Calculated properties

compound & space group & case & experimental value & theory & remark & result \\
\hline
Mn$_3$LiCl$_8$ & C2/m & - & - & r²SCAN+U+rVV10 & - & occupation n_3d per Mn atom 5.1; E$_F$-referenced center of mass of the occupied Mn 3d partial DOS -3.43 eV; occupation n_3p per Cl atom 5.6; E$_F$-referenced center of mass of the occupied Cl 3p partial DOS -2.76 eV \\
Ca2HgO3 & Immm & - & - & r²SCAN+D3(BJ) & - & CBM effective mass 0.35 m_0 \\
SnNiF$_6$ & R$\bar{3}$ & - & - & r²SCAN+U & without LO-TO splitting & highest phonon wavenumber at q = 0 (without LO–TO splitting) 618 cm⁻¹ \\
Y3MgPt12 & P4/mmm & - & - & DFT-r2SCAN & metallic, and in good metals electrons carry most of the heat & Pugh's ratio B/G 2.55; compressional wave velocity 4.21 km/s; speed of sound (transverse waves) 2.13 km/s; average sound velocity 2.39 km/s; θ$_{Debye}$ 279 K; minimum lattice thermal conductivity 0.72 W/m-K \\
Be$_2$MgN$_2$ & P$\bar{3}$m1 & at 600 K & - & DFT-r2SCAN & - & a-axis lattice thermal conductivity of a single 100 nm grain 17 W/m-K; b-axis κ$_{ph}$ within one 100 nm crystallite 17 W/m-K; phonon thermal conductivity in the c direction inside one 100 nm grain 9.2 W/m-K \\
L12 CrPt3 & Pm-3m & +3% biaxial strain in the (110) plane & unstrained CrPt3 (Pm-3m): ordered moment 2.88 μB (for Cr, polarized neutron diffraction) & WC & - & near-Fermi-level density of states (DOS, window half-width ≈ 0.2 eV) 1.256 states/eV per atom; mean Fermi velocity ⟨v$_F$⟩ 3.061 10⁵ m/s; spin polarisation in the vicinity of the Fermi level 57.01 %; largest atomic spin magnetic moment 2.728 μ_B \\
PuYK$_2$O$_4$ & P2/m & - & - & DFT-r2SCAN & - & energy above the hull (EAH) 5 meV per atom; cohesive energy (E$_{coh}$) 5.42 eV per atom; mass per unit volume 5.91 g/cm3; SOC-corrected formation energy -2.854 eV per atom \\
MoNi$_3$/GaN(10$\bar{1}$0) interface & - & - & - & DFT-r2SCAN & - & interfacial energy γ 1.83 J/m² \\
Cd$_3$Mg$_3$Se$_5$Te & P3m1 & - & - & DFT-PBEsol & - & harmonic average of the effective mass of holes over crystal directions 0.301 m_0; G$_H$ 14.26 GPa; polycrystalline Young's modulus (Hill) 38.85 GPa; elastic modulus C$_{11}$ 67.93 GPa; elastic modulus C$_{12}$ 40.16 GPa \\
AlMg$_{16}$Ba$_2$ & R3m & - & - & DFT-r2SCAN & - & phonon cutoff energy 39 meV \\
orthorhombic SZO & Pnma & on the r2SCAN structure & - & G₀W₀@HSE06 & - & calculated band-gap energy 6.3 eV \\
IrRhPuGe$_2$ & I$\bar{4}$m2 & - & - & DFT-r2SCAN & - & Ir–Ge nearest-neighbor distance 2.45 Å; Rh–Ge nearest-neighbor distance 2.45 Å; Pu–Ge nearest-neighbor distance 3.20 Å \\
Cs2SrCdCl6 & Fm-3m & -0.8% biaxial strain in the (110) plane & - & r²SCAN+D4 & - & lowest ω$_{opt}$(Γ) (< 0 if imaginary) -32.68 cm⁻¹; relative permittivity ε$_r$ (electronic contribution, averaged over directions) 2.754; static refractive index n(0) averaged over directions 1.659 \\
Ti3FeAl3Si2 & P-62m & - & - & r²SCAN + SOC & - & orbital moment per Ti atom (M ∥ c) -0.004 μ_B; local orbital moment on Ti for spin quantisation along the a axis -0.004 μ_B \\
CuPt$_2$Fe & Pmmm & - & - & DFT-r2SCAN & - & calculated band-gap energy 0.0 eV \\
Mo$_3$InTe$_3$ & P6$_3$/m & - & - & r²SCAN+rVV10 & - & mass per unit volume 7.35 g/cm3; energy above the convex hull of competing phases -9 meV per atom; cohesive energy (E$_{coh}$) 4.30 eV per atom \\
Ge$_3$C & P$\bar{3}$m1 & on the lattice of Si3C & - & DFT-HSE06 & - & calculated band-gap energy 0.0 eV \\
indium oxybromide & Pmmn & at 300 K & - & r²SCAN+rVV10 & - & median heat-carrier MFP 14 nm; median group velocity of heat-carrying phonons 2.2 km/s; median phonon scattering time for heat-carrying modes 7.8 ps \\
Pd$_5$Mg$_4$Sc & P4/mmm & - & - & DFT-r2SCAN & - & mean Bader atomic volume of scandium 10.3 Å³; mean Bader atomic volume of magnesium 5.6 Å³; mean Bader atomic volume of palladium 25.8 Å³ \\
BeHgS$_2$ & Pna2$_1$ & interstitial beryllium ($\mathrm{Be_{i}}$) & - & DFT-HSE06 & further charges may be stable & (2+/0) transition level above the valence band 1.99 eV; (2+/0) transition level below the conduction band 0.59 eV \\
BiNb$_2$Ta$_3$ & Cmmm & - & - & DFT-r2SCAN & - & atomic volume 19 Å³/atom \\
Co$_8$B$_3$C & P422 & - & - & DFT-HSE06 & doubtful: it relaxed to a cell whose proportions differ from the given one's by over 8% & lowest ω$_{opt}$(Γ) (< 0 if imaginary) -642.9 cm⁻¹ \\
AlFe$_4$Sc & F$\bar{4}$3m & - & - & DFT-r2SCAN & - & Fe–Fe nearest-neighbor distance 2.44 Å; Fe–Al nearest-neighbor distance 2.86 Å; Sc–Fe nearest-neighbor distance 2.86 Å \\
CuFe3(PO4)4 & Pm & - & - & r²SCAN+U & - & 11 component of the elastic stiffness tensor in Voigt notation 104 GPa; 12 component of the elastic stiffness tensor in Voigt notation 1.8 GPa; 13 component of the elastic stiffness tensor in Voigt notation 32.9 GPa; 22 component of the elastic stiffness tensor in Voigt notation 199 GPa; 23 component of the elastic stiffness tensor in Voigt notation 5.1 GPa; 33 component of the elastic stiffness tensor in Voigt notation 136 GPa \\
NbKTe$_2$ & P6$_3$/mmc & - & - & PET-OMat-S+D3(BJ) (machine-learned potential) & - & lowest ω$_{opt}$(Γ) (< 0 if imaginary) 31.71 cm⁻¹; average lattice thermal conductivity at room temperature 5.744 W/m-K; phonon thermal conductivity perpendicular to the c-axis at room temperature 6.812 W/m-K; κ$_{ph}$ ∥ c at room temperature 3.609 W/m-K; average lattice thermal conductivity of the isotopically pure crystal at room temperature 5.880 W/m-K \\
In$_{12}$GeBi$_3$ & P4/mmm & - & - & DFT-r2SCAN & - & 11 component of the elastic stiffness tensor in Voigt notation 51.3 GPa; 12 component of the elastic stiffness tensor in Voigt notation 43.3 GPa; 13 component of the elastic stiffness tensor in Voigt notation 36.0 GPa; 33 component of the elastic stiffness tensor in Voigt notation 51.0 GPa; 44 component of the elastic stiffness tensor in Voigt notation 7.0 GPa; 66 component of the elastic stiffness tensor in Voigt notation 2.5 GPa \\
InZnRhZr & F$\bar{4}$3m & - & - & DFT-r2SCAN & - & optical reflectivity R at 450 nm 50 %; optical reflectivity R at 550 nm 49 %; optical reflectivity R at 633 nm 47 %; optical reflectivity R at 650 nm 48 % \\
tetragonal lanthanum oxyfluoride & - & - & - & TASK & - & calculated difference between the minimum direct gap and the fundamental gap with the TASK functional 0.09 eV \\
NiCo$_2$Nb$_3$Si$_3$ & P3m1 & +2% uniaxial strain along [0001] & - & TM & - & near-Fermi-level density of states (DOS, window half-width ≈ 0.2 eV) 0.395 states/eV per atom; ΔE vs. the undeformed cell 2.889 meV per atom; σ (uniaxial, tension positive) 3.555 GPa \\
arsenopyrite-type RhP2 & P21/c & at 300 K & - & DFT-r2SCAN & - & a-axis lattice thermal conductivity of a single 100 nm grain 16 W/m-K; b-axis κ$_{ph}$ within one 100 nm crystallite 20 W/m-K; phonon thermal conductivity in the c direction inside one 100 nm grain 19 W/m-K \\
WScO$_4$ & P2/c & - & - & r²SCAN+U & - & mass per unit volume 7.08 g/cm3; energy above the convex hull of competing phases 35 meV per atom \\
Na2SrGeS4 & R3c & - & - & DFT-r2SCAN & - & splitting of the top two valence bands 0.00 eV \\